Compound  Symmetry  Case  Theory  Remark  Result  expt.
Sr2CrWO6  P2_1/c, no. 14  -  DFT-HSE06  -  computed Eg^dir 0.69 eV  -
indium tantalate  C2/m, no. 12  at 600 K  DFT-r2SCAN  -  a-axis lattice thermal conductivity 2.9 W m-1 K-1; lattice thermal conductivity along the b axis 5.0 W m-1 K-1; c-axis lattice thermal conductivity 2.5 W m-1 K-1  -
non-crystalline silicon-oxygen (33.3 at.% Si and 66.7 at.% O)  -  S substituting for Si, mean over sites  DFT-HSE06  this method failed its lab check; a learned potential made the glass; HSE06 spreads holes too much in silica  E(+2/+1) - E_VBM 2.97 eV; E_CBM - E(+2/+1) 4.52 eV; E(+1/0) - E_VBM 2.14 eV; E_CBM - E(+1/0) 5.35 eV; E(0/−1) - E_VBM 5.65 eV; E_CBM - E(0/−1) 1.85 eV  -
Sr2CoOsO6  P-1, no. 2  -  DFT-HSE06  -  computed band-gap energy 1.1 eV  -
Zr2Nb2C3  C2/m  -  DFT-r2SCAN  -  G 141 GPa; elastic modulus 344 GPa  -
non-crystalline tin indium gallium oxide (Sn0.63In0.24Ga0.13O1.815)  -  -  r2SCAN+rVV10  a learned potential made the glass; this method failed its lab check; its conductivities tend to be low  kAF (T = 600 K) 0.909 W m-1 K-1  -
Hf2Rh5Sn  Pbam, no. 55  -  DFT-r2SCAN  -  Sn 5p electron count per atom (filled states) 2.7; centroid of the occupied Sn 5p PDOS (EF = 0) -3.98 eV  -
AlB2-type chromium diboride  P6/mmm, no. 191  +2% biaxial strain in the (0001) plane  DFT-PBEsol  -  strain perpendicular to the (0001) plane -3.288 %  -
MgInGaSe4  I-4, no. 82  -  r2SCAN+rVV10 and r2SCAN  signs depend on the cell's orientation  piezoelectric stress coefficient e14 0.16 C/m2; piezoelectric stress coefficient e15 0.02 C/m2; piezoelectric stress coefficient e31 -0.02 C/m2; piezoelectric stress coefficient e36 0.23 C/m2  -
SrLa2ThN4  Fmm2, no. 42  -  r2SCAN shifted to the HSE06 gap  -  computed onset energy in excess of the band gap Eg 0.30 eV; absorption threshold for vertical transitions at α = 10 μm⁻¹ 2.38 eV; α at 589 nm (direct transitions only) 5.1 per μm; ideal PCE at 0.5 μm absorber thickness (direct transitions only) 22.3 %  -
SrY2Ge2  P4/mbm, no. 127  -  DFT-r2SCAN  -  shortest Ge–Ge bond length 2.54 Å; nearest-neighbour bond length d(Sr–Ge) 3.13 Å; nearest-neighbour bond length d(Y–Ge) 3.17 Å  -
hexagonal mercuric oxide  -  -  r2SCAN and r2SCAN+rVV10  -  refractive index n⊥ for polarisation normal to c 2.302; refractive index for light polarized along the c axis 2.559  HgO (Pnma): refractive index = 2.6 (at 589 nm, higher of two listed values); HgO (montroydite, Pnma): refractive index = 2.5 (at 589 nm)
ordered Mg0.5Cd0.5Se  Amm2, no. 38  on the lattice of MgCdTe2  DSH  -  computed smallest valence-to-conduction band gap at the same k-point 2.510 eV  -
ScAm(BO3)2  R-3, no. 148  -  DFT-r2SCAN  -  computed band-gap energy 0.5 eV  -
Y5BSe4  I4/m  -  DFT-r2SCAN  -  11 component of the elastic stiffness tensor in Voigt notation 159 GPa; 12 component of the elastic stiffness tensor in Voigt notation 41.1 GPa; 13 component of the elastic stiffness tensor in Voigt notation 26.3 GPa; 33 component of the elastic stiffness tensor in Voigt notation 205 GPa; 44 component of the elastic stiffness tensor in Voigt notation 40.9 GPa; 66 component of the elastic stiffness tensor in Voigt notation 49.6 GPa  -
Sr3Zn3Al2  Cmcm, no. 63  -  DFT-r2SCAN  -  net magnetic moment μ 0.0 Bohr magnetons per atom  -
ordered CaAl0.75Ga0.25AsO  P1, no. 1  -  DFT-HSE06  -  electron effective mass 0.24 m_0  -
Au7ZnIn2Sb2  I4/mmm, no. 139  -  DFT-r2SCAN  -  In 5p electron count per atom (filled states) 2.0; centroid of the occupied In 5p PDOS (EF = 0) -3.20 eV; Sb 5s electron count per atom (filled states) 1.9; centroid of the occupied Sb 5s PDOS (EF = 0) -9.27 eV; Sb 5p electron count per atom (filled states) 3.3; centroid of the occupied Sb 5p PDOS (EF = 0) -3.46 eV  -
MgAgSb  Pnma  -  DFT-r2SCAN  -  EFG tensor eigenvalue Vzz for Sb 14.8 ×10²¹ V/m²; asymmetry parameter of the electric field gradient at Sb 0.64; magnitude of the Sb quadrupole coupling constant 195 MHz; position of the highest-frequency peak in the antimony NQR spectrum 54.8 MHz  -
WNi4 on top of ZnSe(001)  -  -  r2SCAN with HSE06 band edges  this method failed its lab check  n-type Schottky barrier height 1.28 eV; p-type Schottky barrier height 1.01 eV  -
Zr3V2Ge3  P63/mcm  -  DFT-r2SCAN  -  11 component of the elastic stiffness tensor in Voigt notation 267 GPa; 12 component of the elastic stiffness tensor in Voigt notation 126 GPa; 13 component of the elastic stiffness tensor in Voigt notation 25.4 GPa; 33 component of the elastic stiffness tensor in Voigt notation 290 GPa; 44 component of the elastic stiffness tensor in Voigt notation 70.7 GPa  -
C11H17N5O  P-1, no. 2  -  r2SCAN+rVV10  -  hole effective mass along a 5.1 m_0  -
Ni2GaAlS5  R3m, no. 160  -  r2SCAN+rVV10  -  decomposition energy ΔEd (compound minus competing phases) 7 meV atom⁻¹; cohesive energy of the solid 4.36 eV atom⁻¹  -
ordered Mg4In0.5Ga2.5  I-4, no. 82  -  DFT-r2SCAN  -  lightness (L*) 93; CIE a* 0.00; colour coordinate b* 1; C* 1  -
germanium dioxide  Ima2, no. 46  -2% uniaxial strain along [100]  DFT-r2SCAN  -  atomic volume 19 A^3/atom  unstrained GeO2 (P42/mnm): volume = 9.26 Å³/atom (diffraction)
Zr6RuRh5  Cmmm  -  DFT-r2SCAN  -  λ at the reflectance dip 490 nm; R_min at the reflectivity dip 37 %  -
SrPt2Ga3  P6/mmm, no. 191  -  SevenNet-l3i5 (machine-learned potential)  -  atomic volume 20 A^3/atom  -
KBiCl6  R-3m, no. 166  -  DFT-r2SCAN  -  electron effective mass 0.55 m_0  -
HfZrZn2  Fm-3m  -  DFT-r2SCAN  metallic, and in good metals electrons carry most of the heat  electronic thermal conductivity from the Wiedemann–Franz law at 300 K 30 W m-1 K-1; Pugh's ductility index (B/G) 2.25; longitudinal acoustic velocity 4.55 km s⁻¹; shear-wave speed cs 2.40 km s⁻¹; average sound speed v_avg 2.69 km s⁻¹; Debye temperature TD 305 K; κ_min 0.76 W m-1 K-1  -
PbGeO3  R-3  -  DFT-r2SCAN  -  Ge 4p electron count per atom (filled states) 1.0; barycentre of the filled part of the Ge 4p band referenced to the valence band edge Ev -4.51 eV; O 2p electron count per atom (filled states) 5.0; barycentre of the filled part of the O 2p band referenced to the valence band edge Ev -2.89 eV  -
NaTa3O8  Ibam, no. 72  Mn substituting for Ta, site 8j at 0.24 0.26 0  r2SCAN with HSE06 band edges  -  unpaired-electron count n_unp at a net charge of +2 2; unpaired-electron count n_unp at a net charge of 0 2; unpaired-electron count n_unp at a net charge of -1 3; unpaired-electron count n_unp at a net charge of -2 4; unpaired-electron count n_unp at a net charge of -3 5  -
CdAs2  Pna21  -  DFT-r2SCAN  -  atomic volume 27 A^3/atom  -